Mo7SiS16 in Cm, temperature: 300 by self-consistent phonons (a learned potential corrected by r2SCAN+D4, on DFT's structure as the potential relaxed it when warm) => vibrational entropy at 300 K by SCPH in a potential corrected to r2SCAN 521 J/(mol K), temperature from which it is stable by SCPH in a potential corrected to r2SCAN 0.0 K, anharmonicity σ, without zero-point motion, at 300 K by SCPH in a potential corrected to r2SCAN 0.15
TiO in P-62m, temperature: 300 by self-consistent phonons (a learned potential corrected by r2SCAN, on DFT's structure as the potential relaxed it when warm) => vibrational entropy at 300 K by SCPH in a potential corrected to r2SCAN 29.0 J/(mol K), temperature from which it is stable by SCPH in a potential corrected to r2SCAN 0.0 K, anharmonicity σ, without zero-point motion, at 300 K by SCPH in a potential corrected to r2SCAN 0.15; vs measured: TiO (α): standard entropy 34.8 J/(mol K) (298.15 K)
ordered AgMg₂.₅Cd₁.₅I₉ in P321, temperature: 300 by self-consistent phonons (a learned potential corrected by r2SCAN+rVV10, on DFT's structure as the potential relaxed it when warm) => vibrational entropy at 300 K by SCPH in a potential corrected to r2SCAN 672 J/(mol K), anharmonicity σ, without zero-point motion, at 300 K by SCPH in a potential corrected to r2SCAN 0.36
Sc₂ZnN (scandium zinc nitride) in Cmcm, temperature: 300 by self-consistent phonons (a learned potential corrected by r2SCAN, on DFT's structure as the potential relaxed it when warm) => vibrational entropy at 300 K by SCPH in a potential corrected to r2SCAN 96.8 J/(mol K), temperature from which it is stable by SCPH in a potential corrected to r2SCAN 0.0 K, anharmonicity σ, without zero-point motion, at 300 K by SCPH in a potential corrected to r2SCAN 0.17
CoNi₄Zn₂Si₈ (cobalt nickel zinc silicide) in I4̄m2, temperature: 300 by self-consistent phonons (a learned potential corrected by r2SCAN, on DFT's structure as the potential relaxed it when warm) => vibrational entropy at 300 K by SCPH in a potential corrected to r2SCAN 350 J/(mol K), temperature from which it is stable by SCPH in a potential corrected to r2SCAN 0.0 K, anharmonicity σ, without zero-point motion, at 300 K by SCPH in a potential corrected to r2SCAN 0.19
CdS₄SiTl₂ in I4̄2m by self-consistent phonons (a learned potential corrected by r2SCAN+rVV10, on DFT's structure as the potential relaxed it when warm) => vibrational entropy at 300 K by SCPH in a potential corrected to r2SCAN 309.6 J/(mol K), vibrational free energy at 300 K by SCPH in a potential corrected to r2SCAN -35.6 meV per atom, anharmonicity σ at 300 K by SCPH in a potential corrected to r2SCAN+rVV10 0.25
ternary skutterudite Ge₃Ir₂Se₃ in R3̄, temperature: 300 by self-consistent phonons (a learned potential corrected by r2SCAN+rVV10, on DFT's structure as the potential relaxed it when warm) => vibrational entropy at 300 K by SCPH in a potential corrected to r2SCAN 244.8 J/(mol K), temperature from which it is stable by SCPH in a potential corrected to r2SCAN 0.0 K, anharmonicity σ, without zero-point motion, at 300 K by SCPH in a potential corrected to r2SCAN 0.15
AgGaTe2 in I-42d by self-consistent phonons (a learned potential corrected by r2SCAN, on DFT's structure as the potential relaxed it when warm) => vibrational entropy at 300 K by SCPH in a potential corrected to r2SCAN 179.2 J/(mol K), vibrational free energy at 300 K by SCPH in a potential corrected to r2SCAN -59.2 meV per atom, volume at 300 K by SCPH in a potential corrected to r2SCAN 31.00 Å³ per atom, anharmonicity σ at 300 K by SCPH in a potential corrected to r2SCAN 0.283; vs measured: standard entropy 186.8 J/(mol K) (298 K, EMF), volume 29.51 Å³/atom (diffraction)
BH₂Pd₆ in C2/m, temperature: 300 by self-consistent phonons (a learned potential corrected by r2SCAN, on DFT's structure as the potential relaxed it when warm) => vibrational entropy at 300 K by SCPH in a potential corrected to r2SCAN 253.8 J/(mol K), anharmonicity σ, without zero-point motion, at 300 K by SCPH in a potential corrected to r2SCAN 0.50
Nb-Mo compound Nb₃Mo in Fm3̄m, temperature: 300 by self-consistent phonons (a learned potential corrected by r2SCAN, on DFT's structure as the potential relaxed it when warm) => vibrational entropy at 300 K by SCPH in a potential corrected to r2SCAN 129.6 J/(mol K), temperature from which it is stable by SCPH in a potential corrected to r2SCAN 0.0 K, anharmonicity σ, without zero-point motion, at 300 K by SCPH in a potential corrected to r2SCAN 0.12
Ti₃GaN (titanium gallium nitride) in Cmcm, temperature: 300 by self-consistent phonons (a learned potential corrected by r2SCAN, on DFT's structure as the potential relaxed it when warm) => vibrational entropy at 300 K by SCPH in a potential corrected to r2SCAN 108.0 J/(mol K), temperature from which it is stable by SCPH in a potential corrected to r2SCAN 0.0 K, anharmonicity σ, without zero-point motion, at 300 K by SCPH in a potential corrected to r2SCAN 0.14
Cs2PbSi in I-42d, temperature: 300 by self-consistent phonons (a learned potential corrected by r2SCAN, on DFT's structure as the potential relaxed it when warm) => vibrational entropy at 300 K by SCPH in a potential corrected to r2SCAN 215.6 J/(mol K), temperature from which it is stable by SCPH in a potential corrected to r2SCAN 0.0 K, anharmonicity σ, without zero-point motion, at 300 K by SCPH in a potential corrected to r2SCAN 0.28
Cu-Be compound CuBe in P2₁3, temperature: 300 by self-consistent phonons (a learned potential corrected by r2SCAN, on DFT's structure as the potential relaxed it when warm) => vibrational entropy at 300 K by SCPH in a potential corrected to r2SCAN 44.0 J/(mol K), temperature from which it is stable by SCPH in a potential corrected to r2SCAN 0.0 K, anharmonicity σ, without zero-point motion, at 300 K by SCPH in a potential corrected to r2SCAN 0.22
Lu₃Sc₂Ge₃ (lutetium scandium germanide) in P6₃/mcm, temperature: 300 by self-consistent phonons (a learned potential corrected by r2SCAN, on DFT's structure as the potential relaxed it when warm) => vibrational entropy at 300 K by SCPH in a potential corrected to r2SCAN 292.8 J/(mol K), temperature from which it is stable by SCPH in a potential corrected to r2SCAN 0.0 K, anharmonicity σ, without zero-point motion, at 300 K by SCPH in a potential corrected to r2SCAN 0.14
Li13Ag3 in Pm-3m, temperature: 300 by self-consistent phonons (a learned potential corrected by r2SCAN, on DFT's structure as the potential relaxed it when warm) => vibrational entropy at 300 K by SCPH in a potential corrected to r2SCAN 475 J/(mol K), temperature from which it is stable by SCPH in a potential corrected to r2SCAN 110 K, anharmonicity σ, without zero-point motion, at 300 K by SCPH in a potential corrected to r2SCAN 0.34
LiTiO₂ (lithium titanium oxide) in I4₁/amd, temperature: 300 by self-consistent phonons (a learned potential corrected by r2SCAN, on DFT's structure as the potential relaxed it when warm) => vibrational entropy at 300 K by SCPH in a potential corrected to r2SCAN 58.4 J/(mol K), temperature from which it is stable by SCPH in a potential corrected to r2SCAN 0.0 K, anharmonicity σ, without zero-point motion, at 300 K by SCPH in a potential corrected to r2SCAN 0.23
SSb₄Sc₅ in I4/mmm, temperature: 300 by self-consistent phonons (a learned potential corrected by r2SCAN, on DFT's structure as the potential relaxed it when warm) => vibrational entropy at 300 K by SCPH in a potential corrected to r2SCAN 352 J/(mol K), temperature from which it is stable by SCPH in a potential corrected to r2SCAN 0.0 K, anharmonicity σ, without zero-point motion, at 300 K by SCPH in a potential corrected to r2SCAN 0.24
FeAlSi (iron aluminum silicide) in I4mm, temperature: 300 by self-consistent phonons (a learned potential corrected by r2SCAN, on DFT's structure as the potential relaxed it when warm) => vibrational entropy at 300 K by SCPH in a potential corrected to r2SCAN 62.1 J/(mol K), temperature from which it is stable by SCPH in a potential corrected to r2SCAN 0.0 K, anharmonicity σ, without zero-point motion, at 300 K by SCPH in a potential corrected to r2SCAN 0.17
NaSrCu2Sb2 in P-3m1, temperature: 300 by self-consistent phonons (a learned potential corrected by r2SCAN+rVV10, on DFT's structure as the potential relaxed it when warm) => vibrational entropy at 300 K by SCPH in a potential corrected to r2SCAN 244.8 J/(mol K), temperature from which it is stable by SCPH in a potential corrected to r2SCAN 0.0 K, anharmonicity σ, without zero-point motion, at 300 K by SCPH in a potential corrected to r2SCAN 0.23
Co₁₆Fe₇LiPSn₇ in F4̄3m, temperature: 300 by self-consistent phonons (a learned potential corrected by r2SCAN, on DFT's structure as the potential relaxed it when warm) => vibrational entropy at 300 K by SCPH in a potential corrected to r2SCAN 912 J/(mol K), temperature from which it is stable by SCPH in a potential corrected to r2SCAN 0.0 K, anharmonicity σ, without zero-point motion, at 300 K by SCPH in a potential corrected to r2SCAN 0.16
Zr₃RuO (zirconium ruthenium oxide) in Cmcm, temperature: 300 by self-consistent phonons (a learned potential corrected by r2SCAN, on DFT's structure as the potential relaxed it when warm) => vibrational entropy at 300 K by SCPH in a potential corrected to r2SCAN 150.0 J/(mol K), anharmonicity σ, without zero-point motion, at 300 K by SCPH in a potential corrected to r2SCAN 0.22
Ag₂CuO₄P in P1 by self-consistent phonons (a learned potential corrected by r2SCAN, on DFT's structure as the potential relaxed it when warm) => vibrational entropy at 300 K by SCPH in a potential corrected to r2SCAN 215.2 J/(mol K), vibrational free energy at 300 K by SCPH in a potential corrected to r2SCAN 21.5 meV per atom, volume at 300 K by SCPH in a potential corrected to r2SCAN 12.97 Å³ per atom, anharmonicity σ at 300 K by SCPH in a potential corrected to r2SCAN 0.254